DFT results

We ran MACE-MPA-0 (machine-learned potential) on NaTbSe₂ (R-3m) (biaxially strained by +1.5% in the (11-20) plane) and found that its volume is 27.0 Å³/atom.
When KCu₂SbSe₄ (I-42m) is calculated with HSE06, the volume is 26.8 Å³/atom.
When LuNbO4 (P2/c) is calculated with MACE-MPA-0 (machine-learned potential), the volume is 12.1 Å³/atom.
When Ca₃ZnSn₂ (P4/mmm) is calculated with r2SCAN, the volume is 26.9 Å³/atom.
We ran r2SCAN+U on PbFe₂(AsO₄)₂(OH)₂ (C2/m) and found that its volume is 11.6 Å³/atom. When PbFe2(AsO4)2(OH)2 (C2/m) is measured, the volume is 11.50 Å³/atom (diffraction).
When K₃Tb(PO₄)₂ (P2₁/m) is calculated with r2SCAN, the volume is 13.9 Å³/atom. Measurements on K3Tb(PO4)2 (P21/m) find a volume of 14.01 Å³/atom (293 K, diffraction).
We ran SCAN on PdSnSb (F-43m) and found that its volume is 23.1 Å³/atom.
When MoCrAs₂ (Pmc2₁) is calculated with r2SCAN, the volume is 16.3 Å³/atom.